{"compound": "Rh4Cu15Au", "space_group": "P4/mmm", "method": "DFT (r2SCAN)", "energy above the convex hull [meV atom⁻¹]": 29, "E_coh [eV/atom]": 4.16, "Fermi-level density of states [per eV per atom]": 0.64, "γ_band [mJ/(mol K²)]": 30.2, "density [g/cm³]": 10.54, "DFT+SOC formation energy [eV/atom]": 0.018}
{"compound": "hexagonal Ga2S3", "space_group": "P6_1", "measured": "Ga2S3 (monoclinic ordered metal-deficient zinc blende, Cc): heat capacity 112.6 J/(mol K) (powder, 298 K, Tian-Calvet and relaxation calorimetry)", "method": "DFT (r2SCAN)", "isochoric heat capacity CV at T = 50 K [J/(mol K)]": 28.5, "isochoric heat capacity CV at T = 100 K [J/(mol K)]": 61.0, "isochoric heat capacity CV at T = 200 K [J/(mol K)]": 97.0, "isochoric heat capacity CV at T = 298 K [J/(mol K)]": 110.5, "isochoric heat capacity CV at T = 600 K [J/(mol K)]": 121.0, "isochoric heat capacity CV at T = 1000 K [J/(mol K)]": 123.5}
{"compound": "Co2MgNi2Sc", "space_group": "Imm2", "method": "PBEsol+DMFT", "electronic specific-heat coefficient γ [mJ/(mol K²)]": 34.914}
{"compound": "BaP3", "space_group": "C2/m", "method": "DFT (r2SCAN)", "isochoric heat capacity CV at T = 50 K [J/(mol K)]": 26.8, "isochoric heat capacity CV at T = 100 K [J/(mol K)]": 52.0, "isochoric heat capacity CV at T = 200 K [J/(mol K)]": 78.8, "isochoric heat capacity CV at T = 298 K [J/(mol K)]": 88.8, "isochoric heat capacity CV at T = 600 K [J/(mol K)]": 96.8, "isochoric heat capacity CV at T = 1000 K [J/(mol K)]": 98.8}
{"compound": "NiS2", "space_group": "Pnnm", "system": "on the lattice of NiSe2", "method": "PBEsol+DMFT", "electronic specific-heat coefficient γ [mJ/(mol K²)]": 15.081}
{"compound": "Y4SbTe3", "space_group": "I4/mmm", "method": "r2SCAN+rVV10", "energy above the convex hull [meV atom⁻¹]": 12, "E_coh [eV/atom]": 5.00, "Fermi-level density of states [per eV per atom]": 0.49, "γ_band [mJ/(mol K²)]": 9.28, "density [g/cm³]": 6.14, "DFT+SOC formation energy [eV/atom]": -1.533}
{"compound": "Al2La3Zn", "space_group": "P4/mmm", "method": "DFT (r2SCAN)", "energy above the convex hull [meV atom⁻¹]": 58, "E_coh [eV/atom]": 3.77, "Fermi-level density of states [per eV per atom]": 0.69, "γ_band [mJ/(mol K²)]": 9.84, "density [g/cm³]": 5.43}
{"compound": "Ba3Cu2O9Ru", "space_group": "P-3m1", "method": "DFT (r2SCAN)", "energy above the convex hull [meV atom⁻¹]": 77, "E_coh [eV/atom]": 4.80, "Fermi-level density of states [per eV per atom]": 0.52, "γ_band [mJ/(mol K²)]": 18.4, "density [g/cm³]": 6.82}
{"compound": "Be4GeRu", "space_group": "F-43m", "method": "PBEsol+DMFT", "electronic specific-heat coefficient γ [mJ/(mol K²)]": 1.650}
{"compound": "RbFeSe2", "space_group": "I-4m2", "method": "PBEsol+DMFT", "remark": "not the ground state", "electronic specific-heat coefficient γ [mJ/(mol K²)]": 23.012}
{"compound": "non-crystalline SiOxNy (N/(N+O) = 0.38)", "method": "r2SCAN+rVV10", "remark": "a learned potential made the glass; the cells have voids", "S_vib at T = 300 K [k_B per atom]": 1.43, "zero-point energy [meV atom⁻¹]": 108}
{"compound": "Ag2AuMn", "space_group": "I4/mmm", "method": "DFT (r2SCAN)", "energy above the convex hull [meV atom⁻¹]": 71, "E_coh [eV/atom]": 3.20, "Fermi-level density of states [per eV per atom]": 0.31, "γ_band [mJ/(mol K²)]": 2.92, "density [g/cm³]": 11.49, "DFT+SOC formation energy [eV/atom]": -0.108}
{"compound": "Ga5P3Se3", "space_group": "Pmm2", "method": "DFT (r2SCAN)", "isochoric heat capacity CV at T = 50 K [J/(mol K)]": 70, "isochoric heat capacity CV at T = 100 K [J/(mol K)]": 146, "isochoric heat capacity CV at T = 200 K [J/(mol K)]": 222, "isochoric heat capacity CV at T = 298 K [J/(mol K)]": 248, "isochoric heat capacity CV at T = 600 K [J/(mol K)]": 267, "isochoric heat capacity CV at T = 1000 K [J/(mol K)]": 272}
{"compound": "Mg2Co3P", "space_group": "P63/mmc", "method": "DFT (r2SCAN)", "energy above the convex hull [meV atom⁻¹]": 71, "E_coh [eV/atom]": 3.77, "Fermi-level density of states [per eV per atom]": 0.37, "γ_band [mJ/(mol K²)]": 5.28, "density [g/cm³]": 5.48}
{"compound": "As4In6PSb", "space_group": "Pmm2", "method": "PET-OMAD-S (machine-learned potential)", "lowest zone-center optical phonon frequency (negative if imaginary) [1/cm]": 33.85, "isotropically averaged linear thermal expansion coefficient (TEC) at 300 K [×10⁻⁶ K⁻¹]": 4.503, "Grüneisen coefficient at a temperature of 300 K": 0.519, "heat capacity Cp at 300 K [J/(mol K)]": 285.0, "S_298.15 [J/(mol K)]": 480.0}
{"compound": "Cd2GeP4Si", "space_group": "I-4", "method": "DFT (r2SCAN)", "phonon entropy at 50 K [J/(mol K)]": 27.2, "phonon entropy at 100 K [J/(mol K)]": 74.4, "phonon entropy at 200 K [J/(mol K)]": 160.0, "phonon entropy at 298 K [J/(mol K)]": 224.8, "phonon entropy at 600 K [J/(mol K)]": 354.4, "phonon entropy at 1000 K [J/(mol K)]": 453.6}
{"compound": "Hf4Cr4Si7", "space_group": "I4/mmm", "method": "DFT (r2SCAN)", "energy above the convex hull [meV atom⁻¹]": 16, "E_coh [eV/atom]": 5.36, "Fermi-level density of states [per eV per atom]": 0.49, "γ_band [mJ/(mol K²)]": 17.1, "density [g/cm³]": 8.33, "DFT+SOC formation energy [eV/atom]": -0.560}
{"compound": "Rh4Sn3Zr", "space_group": "I4/mmm", "method": "DFT (r2SCAN)", "energy above the convex hull [meV atom⁻¹]": 115, "E_coh [eV/atom]": 5.20, "Fermi-level density of states [per eV per atom]": 0.60, "γ_band [mJ/(mol K²)]": 11.36, "density [g/cm³]": 10.5, "DFT+SOC formation energy [eV/atom]": -0.544}
{"compound": "Ra2MnCl6", "space_group": "P21/c", "method": "r2SCAN+U+rVV10", "isochoric heat capacity CV at T = 50 K [J/(mol K)]": 90.9, "isochoric heat capacity CV at T = 100 K [J/(mol K)]": 163.8, "isochoric heat capacity CV at T = 200 K [J/(mol K)]": 205.2, "isochoric heat capacity CV at T = 298 K [J/(mol K)]": 216.0, "isochoric heat capacity CV at T = 600 K [J/(mol K)]": 222.3, "isochoric heat capacity CV at T = 1000 K [J/(mol K)]": 224.1}
{"compound": "Ba2PdSn3", "space_group": "Fmmm", "method": "DFT (r2SCAN)", "energy above the convex hull [meV atom⁻¹]": 24, "E_coh [eV/atom]": 3.75, "Fermi-level density of states [per eV per atom]": 0.54, "γ_band [mJ/(mol K²)]": 7.62, "density [g/cm³]": 6.15, "DFT+SOC formation energy [eV/atom]": -0.758}
{"compound": "Cu3SbSe4", "space_group": "I-42m", "measured": "density 5.77 g/cm³ (stannite type, 298 K), formation enthalpy -178.6 kJ/mol, or -0.2314 eV/atom (powder, 298 K, EMF)", "method": "DFT (r2SCAN)", "energy above the convex hull [meV atom⁻¹]": 0.0, "E_coh [eV/atom]": 3.28, "Fermi-level density of states [per eV per atom]": 0.24, "γ_band [mJ/(mol K²)]": 4.48, "density [g/cm³]": 5.76, "DFT+SOC formation energy [eV/atom]": -0.231}
{"compound": "Al2TaW", "space_group": "Pm", "method": "DFT (r2SCAN)", "energy above the convex hull [meV atom⁻¹]": 100, "E_coh [eV/atom]": 5.95, "Fermi-level density of states [per eV per atom]": 0.36, "γ_band [mJ/(mol K²)]": 3.44, "density [g/cm³]": 10.98, "DFT+SOC formation energy [eV/atom]": -0.172}
{"compound": "Rh2TaGe", "space_group": "I4/mmm", "method": "DFT (r2SCAN)", "energy above the convex hull [meV atom⁻¹]": 70, "E_coh [eV/atom]": 6.23, "Fermi-level density of states [per eV per atom]": 0.52, "γ_band [mJ/(mol K²)]": 4.88, "density [g/cm³]": 12.97, "DFT+SOC formation energy [eV/atom]": -0.545}
{"compound": "Ta2Co2Al", "space_group": "P4/mbm", "system": "-1.5% biaxial strain in the (001) plane", "method": "PBEsol+DMFT", "electronic specific-heat coefficient γ [mJ/(mol K²)]": 9.170}